compound, space group, case, theory, remark, result, expt.
MnGa2O4, Fd-3m, -, GW (G₀W₀@r2SCAN), -, calculated band gap 3.5 eV, -
CCa₃Se, C2/m, non-spin-polarized, r2SCAN meta-GGA, -, volume 29 Å³ per atom, -
Cs₂RbYF₆ (cesium rubidium yttrium fluoride), P1̄, -, r2SCAN meta-GGA, -, distance to the next valence band 0.00 eV, -
Co₂ZnSi (cobalt zinc silicide), Fm3̄m, -, r2SCAN meta-GGA, -, elastic constant (C11) 309 GPa; elastic constant (C12) 166 GPa; elastic constant (C44) 127 GPa, -
KLiMnSe₂ (potassium lithium manganese selenide), I4̄m2, -, r2SCAN shifted to the HSE06 gap, -, refractive index at long wavelengths 2.14; electronic permittivity 4.58; refractive index at 589 nm 2.25; birefringence at long wavelengths 0.091; birefringence at 589 nm 0.123; Abbe number 13, -
L12 AlCo₃, -, -, r2SCAN meta-GGA, -, permittivity at 633 nm (ε1) -7.0; permittivity at 633 nm (ε2) 16, -
layered lithium niobite (0001) grown on rhombohedral aluminum fluoride (101̄1), -, -, r2SCAN+rVV10, -, work of separation 0.49 J/m²; shortest distance across 1.91 Å; interface dipole -3.06 eV, -
"amorphous SiBAlON (22.7 at.% Si, 9.5 at.% B, 9.1 at.% Al, 29.3 at.% O and 29.3 at.% N)", -, -, r2SCAN+rVV10, a learned potential made the glass, harmonic heat capacity (500 K) 1.02 J/(g K); harmonic heat capacity (600 K) 1.10 J/(g K), -
KBiCu₂Cl₆ (potassium bismuth copper chloride), R3̄, -, r2SCAN+rVV10, -, energy above hull 62 meV/atom; cohesive energy 3.13 eV/atom; density 3.56 g/cm³; formation energy with spin-orbit coupling -1.133 eV/atom, -
Tl₄Y₃NpSe₈ (thallium yttrium neptunium selenide), R3̄m, -, r2SCAN+rVV10 shifted to the HSE06 gap, -, calculated onset above band gap 0.11 eV; onset of direct absorption at 10 per μm 2.47 eV; direct absorption at 589 nm 3.8 per μm; efficiency of an ideal solar cell 0.5 μm thick by direct absorption 22.3 %, -
CaSn₃Se₄ (calcium tin selenide), Pm, -, r2SCAN+rVV10 shifted to the HSE06 gap, -, refractive index at 589 nm (at 25° from c) 4.02; refractive index at 589 nm (along b) 4.96; refractive index at 589 nm (at 19° from a) 4.84, -
Fe₂Rh₅Al intermetallic, Pbam, -, r2SCAN meta-GGA, -, states at the Fermi level per eV per atom of its element (Fe 3d) 0.27; states at the Fermi level per eV per atom of its element (Rh 4d) 0.72; states at the Fermi level per eV per atom of its element (Al 3p) 0.13, -
C₃H₆CdO₆, C2/c, -, r2SCAN+rVV10, -, volume 10 Å³ per atom, "volume 9.90 Å³/atom (293 K, diffraction)"
(100) double perovskite Ba₂NiO₆W surface, -, "NiWO₄ termination above O and, on the other side, O termination above 2 Ba", r2SCAN+U, -, mean surface energy 1.25 J/m²; filled surface states above valence top 1.16 eV; mean tensile surface stress averaged over directions 2.0 N/m, -
MnNiF6, R-3, "(11-20) surface, 9.9 Å film", DFT (PBEsol), -, magnetic moment 0.6 μB per atom, -
Ba₂ClP, R3̄m, -, r2SCAN + SOC, "The undoped crystal's own electrons and holes change the coefficient by 10 μV/K or more up to 10¹⁸ per cm³ at 900 K, and the second set's often at heavier doping and lower temperature too. Those values hang on the gap, and on giving electrons and holes the same relaxation time. r2SCAN usually makes a gap too narrow. HSE06 gives these bands a gap of 1.81 eV", undoped conductivity over relaxation time (900 K) 0.0077 ×10¹⁸ per Ω m s, -
C₃₄H₂₈N₆O₂, P1̄, -, r2SCAN+rVV10, -, electron mass (at 8° from a) 3.0 m_e; electron mass (at 10° from [01−1]) 7.7 m_e; electron mass (at 15° from [011]) 24 m_e, -
cubic SrTiO3, Pm-3m, Ti on Sr's site, r2SCAN with HSE06 band edges, "further charges may be stable; The perfect crystal gains by a distortion that a defect or a carrier set off in another calculation, so it is probably unstable at 0 K, and these numbers are for the undistorted form", transition level above valence band (+2/+1) 2.64 eV, -
Ti₃Ge (titanium germanide), I4̄, -, r2SCAN meta-GGA, "metallic, and in good metals electrons carry most of the heat", bulk over shear modulus 1.98; longitudinal sound speed 6.29 km/s; transverse sound speed 3.46 km/s; mean sound speed 3.85 km/s; Debye temperature 448 K; minimum lattice thermal conductivity 1.1 W/(m K), -
AlAsSZn, I2₁2₁2₁, -, r2SCAN meta-GGA, -, formation energy -0.8 eV per atom, -
TlBSe3, Cc, -, r2SCAN meta-GGA, -, powder d 30.3 pm/V; largest d with pump and harmonic polarised alike 59.7 pm/V; Miller ratio 0.127 pm/V, -
Fr₃IrH₆ (francium iridium hydride), Fm3̄m, -, r2SCAN + SOC, -, r2SCAN gap with the coupling 2.89 eV, -
Li₃MnPtO₆ (lithium manganese platinum oxide), C2, -, r2SCAN meta-GGA, -, "sizes of spin moments (with spin-orbit coupling, Mn) 2.48 μB; sizes of spin moments (with spin-orbit coupling, Pt) 0.20 μB; net spin moment (with spin-orbit coupling) 2.22 μB per formula unit", -
La2YCu6, P6/mmm, -, r2SCAN meta-GGA, -, reflectance (450 nm) 43 %; reflectance (550 nm) 61 %; reflectance (633 nm) 78 %; reflectance (650 nm) 79 %, -
MgHfCu₄ intermetallic, F4̄3m, -, DFT (PBEsol), -, lowest optical phonon at the zone centre (negative if imaginary) 112.8 cm⁻¹, -
amorphous Si36As28Se36, -, -, r2SCAN+rVV10, a learned potential made the glass; its conductivities tend to be high, Cahill-Pohl minimum thermal conductivity at 300 K 0.38 W/(m K); Cahill-Pohl minimum thermal conductivity at high temperature 0.39 W/(m K); longitudinal speed of sound 3.00 km/s; transverse speed of sound 1.71 km/s, -
Ni₂ZnSi₂ (nickel zinc silicide), C2/m, -, DFT (PBEsol), -, density of states within about 0.2 eV of the Fermi level 0.323 states/eV per atom; shear modulus (Hill average) 51.20 GPa; Young's modulus (Hill average) 137.0 GPa; Poisson's ratio (Hill average) 0.338; longitudinal speed of sound in a polycrystal 5.958 km/s; transverse speed of sound in a polycrystal 2.946 km/s, -
Cs3AsS4, Pnma, "Cs vacancy, site 4c at 0.16 0.25 0.09, in the growth that favours it most", r2SCAN+rVV10 with HSE06 band edges, further charges may be stable, formation energy with Fermi level in mid gap 0.34 eV, -
B₂Cr₅Ge, I4/mcm, -, r2SCAN meta-GGA, -, formation energy -0.2 eV per atom, -
SrMnSn₂Br₈ (strontium manganese tin bromide), P2/m, -, r2SCAN+U+rVV10, -, hole mass (at 19° from [101]) 0.47 m_e; hole mass (at 22° from [10−1]) 1.7 m_e; hole mass (along b) 4.9 m_e, -
Ag₂GeInSe₄, Pmn2₁, -, r2SCAN+rVV10, -, formation energy -0.3 eV per atom, -
LiTa3O8, Pmma, -, r2SCAN meta-GGA, -, nearest neighbours (Ta–O) 1.90 Å; nearest neighbours (Li–O) 1.96 Å, -